Computed values

B₅AlN₄P₂ in R3 | PBEsol | volume per atom: 8.8 Å3/atom
Sc2Cu3Ga5 in Cmc21 | r2SCAN | volume per atom: 15.6 Å3/atom
Y3CuSi2Al3 in P-62m | SCAN | volume per atom: 19.1 Å3/atom
ZrGeO₄ in I4̄m2 | PBEsol | volume per atom: 12.4 Å3/atom; vs measured: ZrGeO4 (I41/a): volume 10.41 Å³/atom (diffraction)
PuGe3 in Pm-3m | r2SCAN (remark: not the ground state) | volume per atom: 19.2 Å3/atom
Cu₂InGaSe₄ in I4̄2m | r2SCAN | volume per atom: 23.1 Å3/atom
GeAs₂Te₄ in R3̄m | LDA | volume per atom: 26.6 Å3/atom
BaGa2B2S7 in R32 | WC | volume per atom: 28.0 Å3/atom
ScGa₂CrSe₆ in Pmn2₁ | r2SCAN+rVV10 | volume per atom: 24.5 Å3/atom
CuC2P3 in Cmcm | r2SCAN+D3(BJ) | volume per atom: 15.5 Å3/atom
VPd₂Cu₂ in C2/m | r2SCAN | volume per atom: 13.3 Å3/atom
Ca2SeH2 in P-3m1 | MACE-MPA-0 (machine-learned potential) | volume per atom: 19.2 Å3/atom